First-principles data

| Compound | Symmetry | Case | Method | Remark | Computed band gap Eg [eV] | experiment |
|---|---|---|---|---|---|---|
| trigonal Hg3TeCl4 | P3 | - | DFT-PBE | - | 2.59 | - |
| tetragonal CdPbTl2Te4 | I-42m | - | r²SCAN+rVV10 | - | 0.00 | - |
| orthorhombic GaDy3S6 | Cmc21 | - | DFT-r2SCAN | 4f levels left out | 2.50 | band gap 2.8 eV (powder, optical absorption edge) |
| hexagonal Ni2HgSbTe2 | P63/mmc | - | DFT-r2SCAN | - | 0.00 | - |
| monoclinic InLi5O4 | P2/m | - | DFT-HSE06 | - | 5.05 | - |
| hexagonal HfWN2 | P-6m2 | on the lattice of WMoN2 | WC | - | 0.00 | - |
| tetragonal GaAgI4 | P-42c | - | DFT-HSE06 | - | 3.36 | - |
| tetragonal HfSiC2 | P-4m2 | +1.5% biaxial strain in the (001) plane, other dimensions held | DFT-PBEsol | - | 0.00 | - |
| monoclinic KSbI4 | C2/m | - | HSE06+D3 | - | 2.02 | - |
| trigonal RuBeS2 | P3m1 | - | r²SCANh | - | 1.56 | - |
| tetragonal Fe4BaRbAs4 | P4/mmm | - | DFT-r2SCAN | - | 0.00 | - |
| TlAl2TeBr5 | P-1 | - | HSEsol | - | 4.46 | - |
| rhombohedral AlGaN2 | R-3m | - | HSE06@PBE | - | 3.63 | - |
| VAsBr | - | sheet, two layers, parallel, As over Br | PBE+D3(BJ) | - | 0.00 | - |
| CaSnTe2 | P4/nmm | - | DD-r²SCANH with spin-orbit coupling | - | 0.69 | - |
| rhombohedral YKS2 | R-3m | at 6 GPa | GW (G0W0 from PBEsol) | - | 3.37 | YKS2 (R-3m): band gap 4.01 eV (doped, band edge in photoluminescence excitation) |
| HgIn2Se4 | I-4 | - | DFT-HSE06 | - | 1.46 | band gap 1.58 eV (experimental column of Table 2) |
| orthorhombic AlB3N4 | Imm2 | - | r²SCAN+D3(BJ) | - | 3.53 | - |
| orthorhombic MoMgTeO6 | P21212 | - | DFT-HSE06 | - | 4.19 | - |
| rhombohedral Rh6Nb5Zr2 | R-3m | - | DFT-r2SCAN | - | 0.00 | - |
| ilmenite AgSbO3 | R-3 | - | an optimally tuned hybrid with spin-orbit coupling | - | 3.34 | optical gap 2.5 eV (at room temperature, by spectroscopic ellipsometry, on a pressed pellet) |
| monoclinic ZrNaRbF6 | C2/m | - | r²SCAN0 | - | 9.62 | - |
| cubic KI | Fm-3m | - | r²SCAN+rVV10 | - | 4.56 | band gap 6.3 eV |
| trigonal SrSiTeO6 | P-31c | - | DFT-HSE06 | - | 5.45 | - |
| rhombohedral BaNa2K2Sb2 | R3m | - | DFT-HSE06 | - | 1.46 | - |
| wurtzite ZnSe | P63mc | - | HSE06@PBE | - | 2.43 | band gap 2.8 eV (wurtzite, 0 K, direct) |
| trigonal GaScYN3 | P3m1 | - | WC | - | 0.74 | - |
| Cs3AgTe2 | Cmcm | - | DFT-r2SCAN | - | 1.39 | - |
| monoclinic Co4I3Br9 | C2 | no spin | r²SCAN+rVV10 | - | 1.12 | - |
| Pt2SeS | P-4m2 | - | HSE06 with spin-orbit coupling | - | 1.38 | - |
| monoclinic IrGa3TeS2 | Cm | - | DFT-HSE06 | - | 1.97 | - |
| rhombohedral BeRbB3O6 | R3 | - | DFT-HSE06 | - | 7.35 | - |